| compound | space group | system | lab value | functional | remark | result |
|---|---|---|---|---|---|---|
| amorphous Sc40O60 | - | copper interstitial defect, mean over sites, Fermi level at the valence band's top, against fcc Cu | - | r2SCAN meta-GGA | the same calculation in HSE06 failed its lab check; a learned potential made the glass | formation energy in charge state +2 -2.07 eV; formation energy in charge state +1 -0.60 eV; formation energy in charge state 0 3.06 eV; formation energy in charge state -1 6.23 eV |
| LiCaGaN2 (lithium calcium gallium nitride) | P21/c | (010)-oriented surface, 6.9 Å film | - | r2SCAN meta-GGA | - | surface electron affinity (EA) 2.01 eV |
| orthorhombic perovskite FeTbO3 | - | - | bulk modulus = 181 GPa (orthorhombic perovskite, powder, synchrotron XRD in diamond anvil cell) | r²SCAN+U | - | bulk modulus K 196 GPa |
| intermetallic Ru5Pt7 | Cm | - | - | r2SCAN meta-GGA | - | worst-axis ρ_0λ 12.1 ×10⁻¹⁶ Ω m² |
| Zr6VTe2 (zirconium vanadium telluride) | P-62m | - | - | r2SCAN meta-GGA | - | cell volume per atom 21.8 Å³/atom |
| Cs2Li4WO6 (cesium lithium tungsten oxide) | P-3m1 | - | - | DFT (PBEsol) | - | effective mass of electrons 1.08 mₑ |
| ScAuZn2 | F-43m | - | - | r2SCAN meta-GGA | - | shear modulus μ 25.7 GPa; modulus of elasticity 71.4 GPa; negative ratio of transverse to axial strain 0.39; density 9.35 g/cm³; bulk modulus B 108 GPa; universal anisotropic index 4.5 |
| TiRuO4 | Cmmm | - | - | r2SCAN meta-GGA | - | Ti 3d PDOS at E_F (states/eV/Ti atom) 0.094; Ru 4d PDOS at E_F (states/eV/Ru atom) 0.40; O 2p PDOS at E_F (states/eV/O atom) 0.029 |
| intermetallic Re2RuIr | P-6m2 | - | - | r2SCAN meta-GGA | - | bulk modulus K 384 GPa |
| ZrHf4S8Te2 | P3m1 | - | - | rVV10 | without LO-TO splitting | ω_max(Γ) 315 1/cm |
| Ta7IrLaK7O24 | R3m | - | - | r²SCANh | - | computed band gap including spin-orbit coupling 1.32 eV; density 7.41 g/cm³; decomposition energy (negative if stable) 2 meV atom⁻¹ |
| IrCu7 | P4/mmm | neutral Ir vacancy, 32-atom cell, Cu-rich | - | PET-OMat-S (machine-learned potential) | - | formation energy E_f 1.10 eV |
| Ga5P3Se3 | Pmm2 | - | - | r2SCAN meta-GGA | - | nearest-neighbour Ga–Se distance 2.34 angstrom; nearest-neighbour Ga–P distance 2.35 angstrom |
| intermetallic Re3Co | R-3m | (02-21)-oriented surface | - | r2SCAN meta-GGA | - | work function Φ 4.95 eV |
| HfFe2Si2 (hafnium iron silicide) | I4/mmm | - | - | r2SCAN meta-GGA | - | mean Bader basin volume V_Bader of Hf 13.7 Å³; mean Bader basin volume V_Bader of Fe 12.1 Å³; mean Bader basin volume V_Bader of Si 16.1 Å³ |
| LaYSbTe | R3m | - | - | r²SCAN+rVV10 | - | real relative permittivity (n² − k²) at 633 nm 7.3; imaginary part of the dielectric function at 633 nm 4.7 |
| SbS2 | C2/m | - | - | r²SCAN+rVV10 shifted to the HSE06 gap | - | RI (long-wavelength limit) 3.26; high-frequency dielectric constant 10.6; refractive index at 589 nm 4.04; static electronic birefringence 0.582; Δn at 589 nm 1.264; photon energy at which the direct absorption coefficient reaches 1 μm⁻¹ 2.10 eV |
| NpCm2O6 | P-3m1 | - | - | r2SCAN meta-GGA | - | effective mass of electrons 11.00 mₑ |
| CeTa3S6 (cerium tantalum sulfide) | P6322 | temperature: 300 | - | Boltzmann equation in r²SCAN | - | mean phonon Γ/ω (r2SCAN, 300 K) 0.3 %; r2SCAN BTE coherent share of κ_lat at 300 K 1.08 % |
| C13H11ClN2O2 | P-1 | - | - | r²SCAN + SOC | - | valence-band spin splitting 0.00 meV; spin-splitting parameter α of the valence band 0.00 eV Å; spin splitting Δ_CB 0.00 meV; spin-splitting parameter α of the conduction band 0.00 eV Å |
| YbSiN2 | I-42d | neutral vacancy on the nitrogen sublattice, N-rich | - | r2SCAN meta-GGA | - | formation energy E_f 4.41 eV |
| Fm-3m Pd(100)/I-42m Cu2ZnGeS4(001) junction | - | - | - | r²SCAN+rVV10 | this method failed a lab check: work of separation | ideal work of separation (W_sep) 1.69 J/m2 |
| Ni9Mg3C2P | P-3m1 | - | - | r2SCAN meta-GGA | - | cell volume per atom 11.8 Å³/atom |
| SrIr2Ga2B (strontium iridium gallium boride) | P4/mmm | - | - | r2SCAN meta-GGA | - | Sr-site V_zz -2.22 ×10²¹ V/m²; (V_xx − V_yy)/V_zz at the Sr site 0.00; absolute value of the nuclear quadrupole coupling constant of strontium 16.3 MHz; highest zero-field quadrupole resonance frequency of the Sr nuclei 2.72 MHz; Ga-site V_zz -2.33 ×10²¹ V/m²; (V_xx − V_yy)/V_zz at the Ga site 0.00 |
| chernovite (YAsO4) | - | arsenic self-interstitial, in the growth that favours it most | - | r²SCAN with HSE06 band edges | - | formation energy at the VBM for charge state +2 -1.40 eV; formation energy at the VBM for charge state +1 1.30 eV; formation energy at the VBM for charge state 0 5.09 eV; formation energy at the VBM for charge state -1 9.82 eV; formation energy at the VBM for charge state -2 15.10 eV; formation energy at the VBM for charge state -3 20.17 eV |
| ScNi2Ag | P4/mmm | - | - | r2SCAN meta-GGA | - | hyperbolic window width 0.00 eV; average interband ε₂ between 800 and 2500 nm 34 |
| AlN (aluminum nitride) | - | hafnium incorporated on the aluminum sublattice complexed with yttrium incorporated on the aluminum sublattice | - | r2SCAN meta-GGA | - | association energy (energy cost of separating the pair) for Hf_Al[+] + Y_Al[0] ⇌ (Hf_Al–Y_Al)[+] 0.01 eV; association energy (energy cost of separating the pair) for Hf_Al[0] + Y_Al[0] ⇌ (Hf_Al–Y_Al)[0] 0.39 eV; association energy (energy cost of separating the pair) for Hf_Al[−] + Y_Al[0] ⇌ (Hf_Al–Y_Al)[−] 0.68 eV |
| Ti2MoGe6 (titanium molybdenum germanide) | C222 | (201)-oriented surface | - | r2SCAN meta-GGA | - | E_surf 1.41 J/m2 |
| intermetallic Zr4FeRh | I422 | - | - | r2SCAN meta-GGA | - | cell volume per atom 19.5 Å³/atom |
| Sr3YZn4 | P4/mmm | - | - | r2SCAN meta-GGA | - | Sr 4d PDOS at E_F (states/eV/Sr atom) 0.68; Y 4d PDOS at E_F (states/eV/Y atom) 1.04; Zn 3d PDOS at E_F (states/eV/Zn atom) 0.007 |
| HfTiSbAs | P63mc | - | - | r2SCAN meta-GGA | - | Hf-site V_zz -5.08 ×10²¹ V/m²; (V_xx − V_yy)/V_zz at the Hf site 0.00; absolute value of the nuclear quadrupole coupling constant of hafnium 414 MHz; highest zero-field quadrupole resonance frequency of the Hf nuclei 88.7 MHz; Ti-site V_zz -1.41 ×10²¹ V/m²; (V_xx − V_yy)/V_zz at the Ti site 0.00 |
| SrBi2ScO6 (strontium bismuth scandium oxide) | R3 | - | - | r2SCAN meta-GGA | - | avg. Bader charge (Sr) 1.61 e; avg. Bader charge (Bi) 2.02 e; avg. Bader charge (Sc) 2.09 e; avg. Bader charge (O) -1.29 e |